Computed values

Within HSE06, Y(SeO₃)F (P2₁/m) is found to have an atomic volume of 16.8 Å³/atom.
Within r2SCAN+rVV10, Fr₄TlIBr₄ (R3m) is found to have an atomic volume of 40.5 Å³/atom.
Within rev-vdW-DF2, Cu (Fm3̄m) is found to have an atomic volume of 12.0 Å³/atom. In the lab, Cu (Fm-3m) shows a volume of 11.81 Å³/atom (diffraction).
Within r²SCAN, Mg₃Pd₂AuH₃ (P4̄m2) is found to have an atomic volume of 12.4 Å³/atom.
K₂Ge₃O₇ (Cmc2₁) was studied in r2SCAN+rVV10, where its atomic volume equals 17.2 Å³/atom.
TiSiC₂ (R3m) (under biaxial strain of +2% in the (0001) plane) was studied in r²SCAN, where its atomic volume equals 12.1 Å³/atom.
Tl₃In₂F₇ (P1) was studied in optB86b-vdW, where its atomic volume equals 19.8 Å³/atom.
Within r²SCAN, Na₃PdO₂ (Ibam) is found to have an atomic volume of 13.7 Å³/atom.
Within r²SCAN, Na3Mn4Sb4 (P4mm) is found to have an atomic volume of 26.3 Å³/atom.
CsRbSn2Bi2 (P-6m2) was studied in r2SCAN+rVV10, where its atomic volume equals 41.1 Å³/atom.
Li7MgN3 (R-3m) was studied in r²SCAN, where its atomic volume equals 8.9 Å³/atom.
CdNiTc₂O₆ (Pc) was studied in r2SCAN+U, where its atomic volume equals 11.1 Å³/atom.
Within r²SCAN, NaTaB₂O₆ (Pna2₁) is found to have an atomic volume of 12.7 Å³/atom.
Within PBEsol, ScRh₄Ir (C2/m) is found to have an atomic volume of 14.2 Å³/atom.
ZrO2 (P42/nmc) was studied in PBEsol, where its atomic volume equals 11.1 Å³/atom. Experimentally, it has a volume of 11.13 Å³/atom (diffraction).
SnIn₂ (Fm3̄m) was studied in LDA, where its atomic volume equals 29.2 Å³/atom.
Within r²SCAN, Ba₂ZrPoO₆ (Fm3̄m) is found to have an atomic volume of 16.0 Å³/atom.
RaBaZr₂O₆ (P4/mmm) was studied in r²SCAN, where its atomic volume equals 15.1 Å³/atom.
Within PET-OMat-S (machine-learned potential), AgInSe2 (R-3m) (+0.8% uniaxial strain along [1-100]) is found to have an atomic volume of 23.1 Å³/atom. In the lab, unstrained AgInSe2 (I-42d) shows a volume of 27.00 Å³/atom (diffraction).
CsCuCl₂ (Amm2) was studied in r2SCAN+rVV10, where its atomic volume equals 28.4 Å³/atom.
Cs₂PdBr₆ (I4/mmm) was studied in optB86b-vdW, where its atomic volume equals 32.5 Å³/atom.
K₃BAs₂ (C2/c) was studied in r2SCAN+rVV10, where its atomic volume equals 30.3 Å³/atom.
RaTe (Fm-3m) was studied in r²SCAN, where its atomic volume equals 48.0 Å³/atom.
Within PET-OMAD-S (machine-learned potential), ordered Al₀.₅Ga₀.₅N (R3̄m) is found to have an atomic volume of 8.9 Å³/atom.